crystal	space group	case	functional	remark	result	experimental value
ZnRu3V2	P4/mmm, No. 123	-	r²SCAN	doubtful: the k-mesh, or the interpolation on it, may be too coarse	a-axis lattice constant 2.991 Å; c-axis length 8.963 Å	-
AlGa2MgCa	I-4m2, No. 119	-	r²SCAN	-	a-axis lattice constant 4.277 Å; c-axis length 11.40 Å; mass density 3.677 g/cm³; mean NN distance 2.712 Å	-
zircon-type VGdO4	-	-	LDA	-	a-axis lattice constant 7.110 Å; c-axis length 6.236 Å	a = 7.18, c = 6.3 Å (ZrSiO4 type)
tetragonal BiOBr	P4/nmm, No. 129	-1.5% isotropic strain within the (001) plane	HSE06+D3	-	a-axis lattice constant 3.838 Å; c-axis length 8.672 Å; mass density 7.926 g/cm³; mean NN distance 2.584 Å; shortest O–X distance (X in the first shell) 2.300 Å; d_max from O to its first coordination shell 2.300 Å	unstrained BiOBr (PbFCl type, P4/nmm): a = 3.926, c = 8.103 Å (298 K); unstrained BiOBr (tetragonal, P4/nmm): density = 8.082 g/cm³ (288 K)
TaZr3Y3N8	R-3m, No. 166	Nb atom occupying a Zr lattice site, 1-in-12 replacement	r²SCAN	-	a-axis lattice constant 6.503 Å; c-axis length 16.53 Å; mean distance between the dopant and its 6 nearest neighbours 2.262 Å; ΔV/V (per-atom volumes) -0.472 %	-
alpha-CsCl	-	-	PBE+D3	-	a-axis lattice constant 4.132 Å	a = 4.12 Å (CsCl type, from d-spacing of (100), powder X-ray diffraction)
CuMgSb	Pnma, No. 62	Zn atom occupying a Cu lattice site, 1-in-8 replacement	r²SCAN	-	a-axis lattice constant 7.365 Å; b 4.269 Å; c-axis length 7.575 Å; mean distance between the dopant and its 9 nearest neighbours 2.843 Å; ΔV/V (per-atom volumes) 1.646 %	-
Hg3Zn5S5Se3	P3m1	+0.5% biaxial strain in the (0001) plane	r²SCAN	-	a-axis lattice constant 4.011 Å; c-axis length 26.61 Å; mass density 5.938 g/cm³; mean NN distance 2.420 Å; shortest Zn–X distance (X in the first shell) 2.322 Å; d_max from Zn to its first coordination shell 2.463 Å	-
orthorhombic GeSe	-	-	BEEF-vdW	-	a-axis lattice constant 11.497 Å; b 3.881 Å; c-axis length 4.718 Å	a = 10.842, b = 3.839, c = 4.395 Å (295 K, powder XRD, on the paper's own axes)
phenacite-type WLi2O4	-	-	r²SCAN	-	a-axis lattice constant 14.365 Å; c-axis length 9.573 Å	a = 14.361, c = 9.602 Å (phenakite type, single crystal, X-ray diffraction)
AuCdCsS2	Cmme, No. 67	-	PBE+D3	-	a-axis lattice constant 6.570 Å; b 13.902 Å; c-axis length 6.097 Å	a = 6.583, b = 14.055, c = 6.037 Å (diffraction, on the paper's own axes)
rutile SnO2	-	Zn atom occupying a Sn lattice site, 1-in-8 replacement	r²SCAN	-	a-axis lattice constant 4.758 Å; c-axis length 3.192 Å; mean distance between the dopant and its 6 nearest neighbours 2.047 Å; ΔV/V (per-atom volumes) -0.817 %	-
RhPdSrGe2	P4/nmm, No. 129	-	r²SCAN	-	a-axis lattice constant 4.255 Å; c-axis length 10.62 Å	-
CoPt	P-3m1	+0.5% biaxial strain in the (0001) plane	PBEsol	-	a-axis lattice constant 2.673 Å; c-axis length 8.497 Å; mass density 16.05 g/cm³; mean NN distance 2.501 Å; shortest Co–X distance (X in the first shell) 2.395 Å; d_max from Co to its first coordination shell 2.673 Å	unstrained CoPt (phase not stated): density = 15.74 g/cm³ (annealed, partially ordered)
Zr3N2	C2/m, No. 12	Hf atom occupying a Zr lattice site (site 1 of 2), 1-in-21 replacement	r²SCAN	-	a-axis lattice constant 5.569 Å; b 9.910 Å; c-axis length 3.273 Å; mean distance between the dopant and its 4 nearest neighbours 2.268 Å; ΔV/V (per-atom volumes) -0.248 %	-
Ag6Mo10O33	P-1	-	PBE	it relaxed far from the starting structure	a-axis lattice constant 7.571 Å; b 9.036 Å; c-axis length 11.734 Å; interaxial angle alpha 73.57 degrees; angle between the a and c axes 75.67 degrees; unit-cell parameter γ 72.33 degrees	-
TiHf2Te6	R-3, No. 148	-	r2SCAN+rVV10	-	a-axis lattice constant 6.777 Å; c-axis length 20.15 Å; mass density 7.274 g/cm³; mean NN distance 2.816 Å	-
bcc Fe	Im-3m, No. 229	-	revPBE+D3	-	a-axis lattice constant 2.804 Å	a = 2.866 Å (α (bcc), 298 K)
MnB4	Immm, No. 71	-	r²SCAN	-	a-axis lattice constant 2.948 Å; b 4.618 Å; c-axis length 5.346 Å; mass density 4.480 g/cm³; mean NN distance 1.773 Å; shortest B–X distance (X in the first shell) 1.704 Å	MnB4 (monoclinic): density = 4.45 g/cm³ (theoretical density)
MnCsBr3	P63/mmc, No. 194	-	BEEF-vdW	-	a-axis lattice constant 7.925 Å; c-axis length 6.619 Å	a = 7.618 Å (CsNiCl3 type)
MoTa3S7Se	R3m, No. 160	-	r2SCAN+D3(BJ)	-	a-axis lattice constant 3.302 Å; c-axis length 73.53 Å	-
Sc4RhPd2Au	R-3m	-	r²SCAN	-	a-axis lattice constant 4.659 Å; c-axis length 22.92 Å; mass density 8.006 g/cm³; mean NN distance 2.780 Å; separation of the closest pair of atoms 2.753 Å	-
braunite (Mn7SiO12)	-	-	optB86b-vdW	-	a-axis lattice constant 9.456 Å; c-axis length 18.624 Å	a = 9.44, c = 18.76 Å (braunite)
Sn5Ge7	P3m1, No. 156	-	r²SCAN	-	a-axis lattice constant 4.264 Å; c-axis length 21.23 Å	-